Calculated properties

tetragonal Pt4Ni4Ga(100) surface in I4/mmm, tetragonal, film 7.8 angstroms in thickness / PBEsol / density of states within about 0.2 eV of the Fermi level 1.385 states/eV per atom / spin polarisation near the Fermi level -44.59 % / largest spin moment on one atom 0.601 μB
CuO in C2/c / HSE06 / energy of formation -0.66 eV per atom [measured: CuO (monoclinic, C2/c): formation enthalpy = -155.2 kJ/mol (298 K)]
RbCdSbBr5Cl in P1 / PBEsol / theoretical band gap 3.01 eV
monoclinic Sr2BN2I(10-1) surface in P2_1/m, monoclinic, terminated by 2 I, with Sr beneath / r²SCAN / surface energy 0.43 J/m²
monoclinic KMn2InCl8 in C2/m, monoclinic / r²SCAN+U+rVV10 shifted to the HSE06 gap / onset of direct absorption at 1 per μm 4.15 eV / theoretical onset above band gap 0.35 eV / onset of direct absorption at 10 per μm 4.79 eV / direct absorption at 589 nm 0.00 per μm / efficiency of an ideal solar cell 0.5 μm thick by direct absorption 0.0 %
tetragonal YTiPt6 in P4/mmm, tetragonal / PBEsol + SOC / resistivity at 300 K (a) 20 μΩ cm / resistivity at 300 K (c) 25 μΩ cm
gamma-Ge3N4 in Fd-3m / PET-OMAD-S (machine-learned potential) / lowest optical phonon at the zone centre (negative if imaginary) 147.2 cm⁻¹
trigonal Mg2STe in P3m1, trigonal, ε_[0001] = -1%, uniaxial / HSE06 / mean transverse strain 0.308 %
monoclinic CaPd3B in P2_1/m, monoclinic / r²SCAN / electrons per atom (filled shells, Pd 4d) 9.3 / band centre from the Fermi level (filled shells, Pd 4d) -3.39 eV / electrons per atom (filled shells, B 2p) 2.4 / band centre from the Fermi level (filled shells, B 2p) -4.47 eV
rhombohedral MgCdS2 in R-3m, rhombohedral / r²SCAN / highest phonon frequency 369 cm-1 / highest longitudinal phonon frequency at gamma 366 cm-1 / mean phonon frequency 182 cm-1 / Debye temperature of the mean phonon frequency 348 K / widest phonon gap 0 cm-1 / zero point energy 33.8 meV/atom
rhombohedral Ba4SrTe5 in R-3m, rhombohedral, ε_[0001] = +2.4%, uniaxial / PBEsol / lowest optical phonon at the zone centre (negative if imaginary) 34.87 cm⁻¹
orthorhombic CaSbS2F in Pca2_1, orthorhombic, spin polarization neglected / r²SCAN+rVV10 / density 3.90 g/cm³ / cohesive energy 4.36 eV/atom
YCuMnTe3 in Cmcm / r²SCAN+rVV10 / nearest neighbours (Cu–Te) 2.58 Å / nearest neighbours (Cu–Mn) 2.63 Å / nearest neighbours (Y–Te) 3.09 Å
MnPtTe in R3m, -0.5% uniaxial strain along [1-100] / SOGGA / net moment 0.00 μB per atom
Ga7AlAs8 in F-43m, Al vacancy / HSE06 / zero phonon line (hole capture at charge -3) 0.95 eV
monoclinic CaPt2Sn2 in P2_1/m, monoclinic / r²SCAN / field gradient Vzz (Ca) 1.90 ×10²¹ V/m² / field gradient's asymmetry (Ca) 0.98 / quadrupole coupling size (Ca) 1.88 MHz / highest NQR line (Ca) 0.361 MHz
monoclinic Rb5Li6B11O22 in C2, monoclinic / HSE06 / energy of formation -2.43 eV per atom
monoclinic C10H8I2N2Pd in C2/c, monoclinic / HSE06 / theoretical least direct gap 2.58 eV / theoretical band gap with spin-orbit coupling 2.40 eV / theoretical least direct gap with spin-orbit coupling 2.40 eV
rhombohedral Li3Sb(OH)6F2 in R-3m, rhombohedral / r²SCAN+rVV10 / density 3.26 g/cm³ / energy above competing phases 39 meV/atom / cohesive energy 3.99 eV/atom
NaCdAlF6 in Pnma / r²SCAN / bulk modulus 65 GPa
Ge3Si5 in R3m / GFN1-xTB (tight binding) / lowest optical phonon at the zone centre (negative if imaginary) 52.37 cm⁻¹
rhombohedral Gd13Sc3O24 in R-3, rhombohedral, site: Gd1 / an estimate of Ce³⁺'s light (PBEsol ΔSCF and a learned potential's force constants, scaled to measurement) / estimated energy of Ce³⁺'s 5d-4f emission 1.80 eV
tetragonal MoO(PO4) in P4/n, tetragonal / r²SCAN+U+rVV10 / rms displacement along one axis at 298 K (Mo) 0.063 Å / rms displacement along one axis at 298 K (P) 0.065 Å / rms displacement along one axis at 298 K (O) 0.088 Å
trigonal K3Ca2HgF9 in P-3m1, trigonal / r²SCAN / electron density of states mass 0.98 m_e / effective density of conduction states at 300 K 2.4e+19 per cm³ / distance to the next conduction band 2.68 eV / hole mass 13 m_e / hole density of states mass 23 m_e / effective density of valence states at 300 K 2.8e+21 per cm³